Simulation summary

crystal	space group	method	result	experiment
CuTaVS4	Imma	r2SCAN	largest magnetic moment from the spin density integrated over an atomic sphere 1.92 μB; energy by which the best altermagnetic configuration is favored over the best non-altermagnetic one -44 meV per magnetic atom	-
UTe2Br2	C2/m	r2SCAN+rVV10	largest magnetic moment from the spin density integrated over an atomic sphere 2.15 μB	-
VMoO5	P4/n	r2SCAN+U+rVV10	largest magnetic moment from the spin density integrated over an atomic sphere 0.67 μB	ordered moment 0.41 μB (for V, 2 K, neutron powder diffraction)
KMnBr4	P-1	r2SCAN+U+rVV10	largest magnetic moment from the spin density integrated over an atomic sphere 3.99 μB	-
Hf2FeRu	P4/mmm	r2SCAN	largest magnetic moment from the spin density integrated over an atomic sphere 1.10 μB	-
Ag2NiPdO4	P2/m	r2SCAN+U	largest magnetic moment from the spin density integrated over an atomic sphere 1.67 μB	-
Nb2FeIr5	Amm2	r2SCAN	largest magnetic moment from the spin density integrated over an atomic sphere 2.83 μB	-
Hf2RhAg3	P4mm	r2SCAN	largest magnetic moment from the spin density integrated over an atomic sphere 0.19 μB	-
Fe2RuRh5	Pbam	r2SCAN	largest magnetic moment from the spin density integrated over an atomic sphere 3.29 μB; energy by which the best altermagnetic configuration is favored over the best non-altermagnetic one -13 meV per magnetic atom	-
MnAl2	P4/mmm	r2SCAN	largest magnetic moment from the spin density integrated over an atomic sphere 2.34 μB	-
SrV2O4	Pmmn	r2SCAN+U	largest magnetic moment from the spin density integrated over an atomic sphere 1.49 μB; average spin splitting in the highest 1 eV of occupied states 0.002 eV; average spin splitting in the lowest 1 eV of unoccupied states 0.002 eV; energy by which the best altermagnetic configuration is favored over the best non-altermagnetic one 0.2 meV per magnetic atom	-
Zr2Ti3Bi2	C2/m	r2SCAN	largest magnetic moment from the spin density integrated over an atomic sphere 1.05 μB	-